Computed values

| Crystal | Symmetry | Case | Method | Average volume per atom [Å³ per atom] | measured |
|---|---|---|---|---|---|
| NaCu2LaP2 | No. 164 | - | r2SCAN | 19.0 | - |
| Ta2NbWGe2Si6 | No. 107 | - | HSEsol | 14.3 | - |
| LaAg2Sn2 | No. 139 | - | r²SCAN+SOC | 24.7 | - |
| C13H15NO3 | No. 2 | - | r²SCAN+rVV10 | 8.6 | - |
| C14 HoMg2 | - | - | r2SCAN | 25.5 | - |
| Ta7Mo5 | No. 65 | - | r2SCAN | 16.9 | - |
| Si3C2Sn | No. 156 | - | PBEsol | 15.1 | - |
| GaPaI6 | No. 12 | - | r²SCAN+rVV10 | 42.8 | - |
| Zr2Ir3Ga9 | No. 63 | - | r2SCAN | 15.8 | - |
| SnIrO4 | No. 65 | - | r²SCAN+rVV10 | 11.4 | - |
| Mg2Pb5S5Se2 | No. 8 | -2% axial strain in the [010] direction | r2SCAN | 24.7 | - |
| Ta4InGaC2 | No. 187 | - | r2SCAN | 14.8 | - |
| In2Te5 | No. 87 | -1.5% (001) biaxial strain | HSE06 | 35.0 | unstrained In2Te5 (C2/c): volume 35.19 Å³/atom (diffraction) |
| In2Al5As6Sb | No. 160 | - | r²SCAN+D3(BJ) | 24.9 | - |
| Mg2RuZn3 | R-3m | - | r2SCAN | 15.7 | - |
| InAl3N2As2 | No. 156 | - | r2SCAN | 17.5 | - |